Q: What does HSE06 give for In substituting for Y in Y3BiO6 (R-3) (1 in 12)?
A: The computed largest gap near EF is 3.662 eV and the computed occupied-unoccupied gap is 3.662 eV.

Measurements on In2O3 (Ia-3) find a band gap of 2.9 eV (cubic bixbyite).
Task: estimate the LMBJ result for bixbyite In2O3 (Ia-3).
Answer: computed largest gap near EF 3.324 eV and computed occupied-unoccupied gap 3.324 eV

Task: estimate the r²SCANh result for a sulfur substitutional on iodine in NbSe2IBr (P-1, triclinic) (1 in 6).
Answer: computed largest gap near EF 1.129 eV, computed occupied-unoccupied gap 1.129 eV, net magnetic moment of the simulation cell (spin only) 1 Bohr magnetons and largest on-site spin moment 0.535 Bohr magnetons

Task: estimate the r²SCAN+rVV10 result for a neutral carbon-on-nitrogen antisite defect in a sheet of CuC4N2H4Cl2 (26-atom cell).
Answer: computed largest gap near EF 1.087 eV and computed occupied-unoccupied gap 1.078 eV

Task: estimate the HSE06 result for an antimony substitutional on selenium in Cd3S2Se (Fdd2, orthorhombic) (1 in 4).
Answer: computed largest gap near EF 0.810 eV and computed occupied-unoccupied gap 0.000 eV

Experimentally, undoped GeS2 (phase not stated) has a band gap of 3.4 eV.
Task: estimate the HSE06 result for an iridium substitutional on germanium in germanium disulfide (I-42d, tetragonal) (25% Ir).
Answer: computed largest gap near EF 0.768 eV and computed occupied-unoccupied gap 0.000 eV

Q: What does HSE06 give for a neutral chromium monovacancy (6-fold site) in KCr3O8 (P-1, triclinic) (36-atom cell)?
A: The computed largest gap near EF is 0.772 eV, the computed occupied-unoccupied gap is 0.570 eV, the net magnetic moment of the simulation cell (spin only) is 3 Bohr magnetons and the largest on-site spin moment is 1.504 Bohr magnetons.

Task: estimate the HSE06 result for H substituting for O in HfGeO4 (I41/a) (1 in 16).
Answer: computed largest gap near EF 3.122 eV, computed occupied-unoccupied gap 1.402 eV, net magnetic moment of the simulation cell (spin only) 1 Bohr magnetons and largest on-site spin moment 0.178 Bohr magnetons

Task: estimate the HSE12s result for a zinc substitutional on gallium (next to 1 Ga, 1 S and 2 Te) in a sheet of Ga2TeS (1 in 16).
Answer: computed largest gap near EF 1.165 eV, computed occupied-unoccupied gap 0.632 eV, net magnetic moment of the simulation cell (spin only) 1 Bohr magnetons and largest on-site spin moment 0.167 Bohr magnetons

Q: What does PBEsol give for an antimony substitutional on tellurium (site 3 of 5) in a sheet of In2Ga4Te5Se (1 in 15)?
A: The computed largest gap near EF is 1.339 eV and the computed occupied-unoccupied gap is 0.000 eV.

Experimentally, MgCr2O4 (Fd-3m) has a band gap of 2.98 eV (nanostructure).
Q: What does HSE06 give for a platinum substitutional on chromium in magnesium chromite (I41/amd, tetragonal) (1 in 8)?
A: The computed largest gap near EF is 1.302 eV, the computed occupied-unoccupied gap is 1.159 eV, the net magnetic moment of the simulation cell (spin only) is 2 Bohr magnetons and the largest on-site spin moment is 2.887 Bohr magnetons.

Task: estimate the r²SCAN+rVV10 result for a sulfur substitutional on oxygen (site 4 of 4) in BaRuO4 (P21/c, monoclinic) (1 in 16).
Answer: computed largest gap near EF 0.354 eV and computed occupied-unoccupied gap 0.354 eV